DFT results

According to GGA-PBE, PbF2 [Fm-3m] has an average electron effective mass of 0.68 m₀.
According to PET-OMat-S (machine-learned potential), TaMo [Pm-3m] has a volume per atom of 17 Å3/atom.
According to GW (G0W0 from PBE), 3C-SiC [F-43m, cubic] ([001]–[110] shear strain: +1.8%) has a computed energy gap of 2.1 eV. Experimentally, unstrained SiC (β (cubic, 3C), F-43m) has a band gap of 2.3 eV.
According to r²SCAN, NaPd3GeP [Imm2, orthorhombic] has a volumetric mass density of 7.29 g/cm3, an atomisation energy per atom of 3.98 eV per atom and a density of states at the Fermi energy of 0.30 per eV per atom.
At the r²SCAN level, TlHoF4 [Cmcm, orthorhombic] shows an E_f of -3.6 eV per atom.
According to r2SCAN+U, K2Ni3F12 [R-3m] has a computed energy gap of 1.6 eV.
At the GGA-PBE level, Zr2NbN3 [I4/mmm, tetragonal] (+1.5% uniaxial strain parallel to [001]) shows a computed energy gap of 0.0 eV.
According to r²SCAN, SrCO3 [R3m, rhombohedral] has a magnetic moment per atom of 0.0 μB/atom.
According to r2SCAN+U, CoF3 [P-1] has a volume per atom of 15 Å3/atom. In the lab, CoF3 (R-3c) shows a volume of 12.09 Å³/atom (diffraction).
At the r²SCAN level, Th2BeAlSi2 [Imm2] shows an E_f of -0.6 eV per atom.
At the r²SCAN level, CeNiB4 [Cmmm] shows a volumetric mass density of 6.66 g/cm3, an energy above the convex hull of competing phases of 125 meV atom⁻¹, an atomisation energy per atom of 6.05 eV per atom and a density of states at the Fermi energy of 0.53 per eV per atom.
At the HSE level, Ca6La6O3(BO3)8 [P-62m] shows a computed energy gap of 6.8 eV.
At the PBE+D3(BJ) level, a sheet of Sb2SSeTe [Pm] (2 layers) shows a cleaving energy of 0.4 J/m2.
At the GGA-PBE level, VOF [P42/m, tetragonal] shows a magnetic moment per atom of 0.7 μB/atom.
According to r²SCAN, GaGeP [Pmn21, orthorhombic] has an energy separation to the next band at the valence band maximum of 0.80 eV, a minimum energy separation to the next conduction band for states near the CBM of 0.00 eV, a smallest separation ΔE_min to the next band for near-edge hole states of 0.23 eV, an energy separation between the CBM and the opposite-spin conduction band edge of 0.00 eV, an abs(E_v↑ − E_v↓) of 0.00 eV and a heavier-carrier mean m* of 0.23 m₀.
According to HSE, α-NaAlO2 [R-3m, rhombohedral] has a computed minimum vertical gap between the valence and conduction bands of 6.95 eV.